composition	unit cell volume (lab-measured) [Å³]
YAlO3 (hexagonal, P63/mmc, Z = 2)	123.2
V3Pb2O9 (P1, Z = 2, 293 K, diffraction)	379.4
NaPd3O4 (cubic NaPt3O4 type, Pm-3n, Z = 2, powder, diffraction)	180.2
VC (Fm-3m, 8 atoms per cell)	70.96
NaClO3 (P213, 20 atoms per cell, diffraction)	281
P2Ru (Pnnm, 6 atoms per cell, diffraction)	86.55
Na3Ca3InP4 (P63mc, Z = 2, 200 K, diffraction)	542.1
C10H8CdI2N2 (Cmmm, 46 atoms per cell, 150 K, diffraction)	646.2
Cs2MoO4 (Pnma, 28 atoms per cell, diffraction)	648.2
C5H5N (P21, 44 atoms per cell, 200 K, diffraction)	427
PbSe (NaCl (B1) type, Fm-3m, 8 atoms per cell, X-ray analysis)	230.1
RbCaH3 (Pm-3m, Z = 1, diffraction)	94.01
NiS (β, NiAs type, P63/mmc, Z = 2)	54.1
P2Os (Pnnm, Z = 2, 120 K, diffraction)	86.73
NaInTe2 (I4/mcm, Z = 4)	504.5
Y3Fe5O12 (garnet, Ia-3d, 160 atoms per cell, undoped)	1897
Nd2NiB10 (Pbam, 26 atoms per cell, diffraction)	263.6
LiSrVF6 (LiCaAlF6 type, P-31c, 18 atoms per cell)	243.5
N2 (α-N, Pa-3, 8 atoms per cell)	181.2
C24H10F10Hg (P-1, Z = 1, 293 K, diffraction)	533.5
Ge8Pd21 (Pt8Al21 type, I41/a, Z = 4)	1713
FeSb2O4 (schafarzikite, P42/mbc, 28 atoms per cell)	436.8
Na4Fe2P3O12 (R-3c, hexagonal axes, 126 atoms per cell, 293 K, diffraction)	1478
CaAlSi (hexagonal 1H, flat AlSi planes, P-6m2, Z = 1, single crystal, synchrotron x-ray and neutron diffraction)	67.3